Calculated properties

| Crystal | Symmetry | experiment | Method | Average volume per atom [Å3/atom] |
|---|---|---|---|---|
| KSnBr3 | R3c | - | DFT-PBEsol | 36.0 |
| niobium diantimonide | Immm, no. 71 | NbSb2 (C2/m): volume 22.25 Å³/atom (130 K, diffraction) | DFT-PBEsol | 23.6 |
| MgVRh2 | Fm-3m, no. 225 | - | PET-OMat-S (machine-learned potential) | 14.3 |
| AgZnPS4 | I-4, no. 82 | AgZnPS4 (Pna21): volume 20.59 Å³/atom (diffraction) | DFT (r2SCAN) | 22.2 |